Simulation summary

Formula	Symmetry	Case	Theory	Remark	Result	expt.
(001)-oriented AgTe₈V₄ surface	F4̄3m, No. 216	10.9 Å thick film	HSE06	doubtful: it includes the strain energy of another functional's geometry	surface energy 0.3 J/m2	-
2H delafossite CuO₂Y	-	-	r²SCAN	-	volume 15 Å³/atom	-
PdAsO4	I41md	(110) surface, 6.9 Å film	r²SCAN	-	density of states within about 0.2 eV of the Fermi level 0.377 states/eV per atom	-
zinc-blende SZn	F4̄3m, No. 216	-	RPBE	-	longitudinal speed of sound 5.20 km/s; transverse speed of sound 2.88 km/s; Debye temperature 342 K	longitudinal speed of sound = 5.36 km/s (sphalerite), transverse speed of sound = 2.56 km/s (sphalerite, mean value for mineral), Debye temperature = 339 K (calorimetric, low-temperature heat capacity)
Ba₂Ge₃Pt₄Sn	P4̄m2, No. 115	-	r²SCAN	-	mean Bader charge (Ba) 1.30 e; mean Bader charge (Pt) -1.00 e; mean Bader charge (Sn) 0.58 e; mean Bader charge (Ge) 0.28 e	-
Br₆KNb	C2/c, No. 15	-	r²SCAN+rVV10	-	mean electron effective mass 2.10 m_e	-
Cu₂I₆Np	C2/m, No. 12	-	r²SCAN+rVV10	-	volume 37 Å³/atom	-
MgS₄Sc₂	Pnma, No. 62	-	r²SCAN	-	energy above hull 65 meV/atom; cohesive energy 5.08 eV/atom; density 2.70 g/cm³	-
ClNa₃O	Pm3̄m, No. 221	holes	r²SCAN + SOC	The holes are so heavy that they may hop rather than move in bands, which the calculation assumes	Seebeck coefficient at 300 K (doping 1e+18 per cm³) 817 μV/K; Seebeck coefficient at 300 K (doping 1e+19 per cm³) 619 μV/K; Seebeck coefficient at 300 K (doping 1e+20 per cm³) 423 μV/K; Seebeck coefficient at 300 K (doping 1e+21 per cm³) 241 μV/K	-
O₃Rb₄Tl	Cc, No. 9	-	r²SCAN+rVV10	-	field gradient Vzz (Tl) 28.5 ×10²¹ V/m²; field gradient's asymmetry (Tl) 0.39	-
N₅Ti₆	C2/m, No. 12	-	HSE06	-	calculated band gap 0.0 eV	-
HfTiF6	R-3m	-	r²SCAN+U	-	field gradient Vzz (Hf) 0.67 ×10²¹ V/m²; field gradient's asymmetry (Hf) 0.01; quadrupole coupling size (Hf) 54.4 MHz; highest NQR line (Hf) 11.7 MHz; field gradient Vzz (Ti) 5.44 ×10²¹ V/m²; field gradient's asymmetry (Ti) 0.00	-
Co5FeS8	F-43m	-	r²SCAN+U and HSE06	-	strongest infrared line 399 cm-1; strongest infrared line's intensity 555 km/mol; total infrared intensity 1564 km/mol; highest polar longitudinal frequency 405 cm-1	-
(112̄0)-oriented C₄SiTaZr₂ surface	P3m1, No. 156	5.1 Å thick film	PET-MAD-S 1.6 (machine-learned potential)	-	surface energy 1.9 J/m2	-
Se₃SnTeZn₃	R3m, No. 160	-	HSE06	-	formation energy -0.6 eV/atom	-
(111)-oriented B2 MnZn surface	Pm3̄m, No. 221	outermost layer half a plane of Mn, subsurface Zn	r²SCAN	-	work function 4.0 eV	-
SrMgH4	Cmc21	-	MACE-MPA-0 (machine-learned potential)	-	volume 12 Å³/atom	-
Mn3Co2	R-3m	-	r²SCAN	-	largest atomic moment 3.41 μB; magnetisation 0.00 T; size of the spin polarisation at Fermi level 0.00 %; lead of parallel spins over the best other order -64 meV per magnetic atom	-
Ge₄HfSc	Amm2, No. 38	-	r²SCAN	-	resistivity times mean free path along worst axis 38.1 ×10⁻¹⁶ Ω m²	-
(103)-oriented B₂Fe₂Y surface	I4/mmm, No. 139	outermost layer Fe, subsurface B	r²SCAN	-	outer atoms move out from slab middle (Fe) -0.16 Å	-
amorphous Si52La29Zr19 oxynitride with 35% N	-	-	r²SCAN+rVV10	a learned potential made the glass	density 4.60 g/cm³	-
LiGa(BO₃)(OH)·H₂O	Cc, No. 9	-	r²SCAN+rVV10	-	electron mass within layers 0.58 m_e; electron density of states mass 0.56 m_e; effective density of conduction states at 300 K 1e+19 per cm³; distance to the next conduction band 0.97 eV; hole mass 3.8 m_e; hole mass within layers 2.5 m_e	-
BaCaSn2Cl8	P-1	-	r²SCAN+rVV10	-	mean Bader basin volume (Ba) 28.1 Å³; mean Bader basin volume (Ca) 13.5 Å³; mean Bader basin volume (Sn) 25.0 Å³; mean Bader basin volume (Cl) 33.9 Å³	-
Ge₃La₅	P6₃/mcm, No. 193	-	r²SCAN	-	formation energy -0.8 eV/atom	-
O₄SbTa	Pnna, No. 52	3d5/2 core orbital of antimony	HSE06	-	binding energy from the valence band top 525.60 eV	-
urea (CH₄ON₂)	P4̄2₁m, No. 113	-	r²SCAN+rVV10	-	field gradient Vzz (N) -8.01 ×10²¹ V/m²; field gradient's asymmetry (N) 0.29; quadrupole coupling size (N) 3.96 MHz; highest NQR line (N) 3.25 MHz	-
antiperovskite Mn₃NZn	-	-	r²SCAN	-	volume 12 Å³/atom	volume = 11.88 Å³/atom (diffraction)
I₁₂NiSc₇	R3̄, No. 148	-	r²SCAN+rVV10	-	electrons per atom (filled shells, Ni 3d) 8.7; band centre from the valence band top (filled shells, Ni 3d) -2.89 eV; electrons per atom (filled shells, Sc 3d) 1.8; band centre from the valence band top (filled shells, Sc 3d) -2.60 eV; electrons per atom (filled shells, I 5p) 5.4; band centre from the valence band top (filled shells, I 5p) -4.22 eV	-
Ti3CN2	Immm	-	r²SCAN, from the Fermi surface	-	mean plasma frequency 6.26 eV	-
S₂TiV	P3̄1m, No. 162	-	r²SCAN	-	volume 14 Å³/atom	-
glassy Al₀.₅₃Ca₀.₂₉Si₀.₁₈O₁.₄₅	-	-	r²SCAN with HSE06's shift	a learned potential made the glass	calculated Tauc gap 5.882 eV; refractive index at 633 nm 1.648	-
RbSF5	Pnma	-	r²SCAN	-	isochoric specific heat at 298 K 0.674 J/(g K)	-